DFT (PBE) gives Rb2WO4 (rubidium tungstate) in P2_1/m a D_calc of 3.43 g/cm³, an E_compound − E_competing phases of 25 meV per atom and a crystal binding energy relative to isolated atoms of 5.39 eV atom⁻¹. DFT (r2SCAN) gives Sr2GaSbO6 in I4/m a maximum eigenvalue of the hole effective-mass tensor of 2.62 m0, a VB1–VB2 splitting at the VBM of 0.00 eV, a smallest direct gap between the first and second conduction bands near the band edge of 3.89 eV and a minimum splitting between the top two valence bands near the VBM of 0.00 eV. As measured, TiO2 (anatase, I41/amd) at ambient pressure has a smallest direct gap of 3.5 eV. DFT (PBEsol) gives anatase TiO2 in I41/amd (at 3 GPa) a calculated minimum direct band gap of 2.427 eV. DFT (PBE) predicts that Sn2VNb5 in P-4m2 (spin polarisation off) has a D_calc of 8.55 g/cm³, a crystal binding energy relative to isolated atoms of 5.97 eV atom⁻¹ and a D(E_F) of 1.83 per eV per atom. DFT (r2SCAN) gives Al3Mo2Zr3B in Cmcm a volume of 16.6 Å3/atom. rev-vdW-DF2 gives MoTaIn2S4 in P-6m2 a volume of 20.5 Å3/atom. r²SCAN+rVV10 predicts that NaMgPO4 in Pc has a D_calc of 2.43 g/cm³ and a crystal binding energy relative to isolated atoms of 5.25 eV atom⁻¹. DFT (PBEsol) predicts that Nb2B in P-3m1 (with the lattice vectors of Nb2C) has a phonon-limited basal-plane resistivity at 300 K of 17.68 μΩ cm, a phonon-limited resistivity along the c axis at 300 K of 37.15 μΩ cm, an EPC constant λ of 0.518 and a conduction-electron mean free path at 300 K of 5.015 nm. DFT (r2SCAN) gives BiCdLi in F-43m a volume of 26.9 Å3/atom. DFT (PBE) gives AlMgLu in Imma a D_calc of 5.74 g/cm³, an E_compound − E_competing phases of 39 meV per atom, a crystal binding energy relative to isolated atoms of 3.26 eV atom⁻¹ and a D(E_F) of 0.74 per eV per atom. r²SCAN+rVV10 predicts that Th4BiPbN4 in Cmmm has a net magnetization of 0.00 Bohr magnetons per atom. DFT (r2SCAN) gives Ti3Ba8SiS16 in Pm a D_calc of 3.83 g/cm³, an E_compound − E_competing phases of 3 meV per atom and a crystal binding energy relative to isolated atoms of 5.00 eV atom⁻¹. PET-OMAD-S (machine-learned potential) gives the (100) surface of LaRuSi3 in I4mm (4.3 Å film) a specific surface energy of 1.25 J m-2. Experiment gives Co17Lu2 (P63/mmc) a saturation magnetisation of 1.27 T (298 K). DFT (r2SCAN) gives Co17Lu2 in R-3m a maximum local magnetic moment of 1.96 Bohr magnetons, a magnetic polarization J of 1.43 T, an absolute spin polarisation at the Fermi level of 63 % and a lowest energy among non-FM spin configurations, referenced to FM of 101 meV per magnetic atom. DFT (r2SCAN) gives MgS3 in P-42_1m a volume of 30.4 Å3/atom. DD-r²SCANH with spin-orbit coupling gives Cd4Ga3Al5S16 in I-4 a calculated energy band gap of 4.51 eV. In the lab, LiPd2Ge (Fm-3m) shows a = 6.008 Å (Heusler L21, 300 K, powder XRD). DFT (PBEsol) predicts that Heusler LiPd2Ge in Fm-3m has a D_calc of 9.034 g/cm³, an average nearest-neighbor distance of 2.594 Å, a cell parameter a of 5.991 Å and an avg. NN distance at the Ge site (8 neighbors) of 2.594 Å. DFT (r2SCAN) predicts that Ni2YGe2 in I4/mmm has an integrated solar absorptance A_sol of an optically flat surface of 45 %, a T_vis (daylight, 200 nm thick film) of 0.0 % and a principal plasma energy ratio ħω_p,mid/ħω_p,max of 0.78. AMSET in r²SCAN with spin-orbit coupling gives Li4AgCl5 in I4/mmm (temperature: 300, carriers: holes, doping: 19) a S (AMSET, p = 10¹⁹ cm⁻³, T = 300 K) of 291 uV/K. SevenNet-0 (machine-learned potential) gives Zn2Ag in I4/mcm (remark: without LO-TO splitting) a highest optical phonon frequency at Γ of 208 cm⁻¹. DFT (r2SCAN) gives UAu2Bi6 in P-3m1 a D_calc of 10.78 g/cm³, an E_compound − E_competing phases of 44 meV per atom, a crystal binding energy relative to isolated atoms of 3.01 eV atom⁻¹ and a D(E_F) of 0.46 per eV per atom. DFT (r2SCAN) predicts that half-Heusler NiLuSb in F-43m has a D_calc of 9.79 g/cm³, an E_compound − E_competing phases of -149 meV per atom and a crystal binding energy relative to isolated atoms of 4.80 eV atom⁻¹. DFT (r2SCAN) predicts that HfCdBi in P4/nmm has a D_calc of 11.17 g/cm³, a crystal binding energy relative to isolated atoms of 3.41 eV atom⁻¹ and a D(E_F) of 0.396 per eV per atom. DFT (PBE) predicts that RuO5P in C2/c has a D_calc of 4.01 g/cm³, an E_compound − E_competing phases of -56 meV per atom and a crystal binding energy relative to isolated atoms of 5.18 eV atom⁻¹. DFT (PBE) gives Cu substituting for Zn in ZnWO4 in P2/c (1 in 4) a cell parameter a of 4.733 Å, a lattice constant b of 5.862 Å, a c lattice constant of 4.950 Å, an average distance from the dopant site to its 6 nearest neighbors of 2.124 Å and an atomic volume change ΔΩ/Ω_0 of 0.004 %. DFT (r2SCAN) gives ZrBa2GeO6 in Fm-3m a calculated energy band gap of 4.49 eV. isotropic Eliashberg theory in PBEsol predicts that TaH2 in Fm-3m has an isotropic Migdal–Eliashberg critical temperature of 4.6 K. r²SCAN, of the electrons alone, at long wavelengths gives ordered Na0.2Li0.8I in Cmc2_1 an optical anisotropy Δn of 0.012 and an index of refraction (n) of 1.719. DFT (LDA) gives Au2PdSn in P-6m2 a volume of 19.8 Å3/atom. hybrid DFT (HSE06) gives Sc2S3 in C2/m a net magnetization of 0.00 Bohr magnetons per atom. r²SCAN+rVV10 gives RaAsS3 in R-3m a net magnetization of 0.00 Bohr magnetons per atom. GFN1-xTB (tight binding) gives Sn in Ia-3 (-1% uniaxial strain along [001]) an energy relative to the unstrained structure of 0.259 meV per atom and a uniaxial normal stress (compression negative) of -0.244 GPa.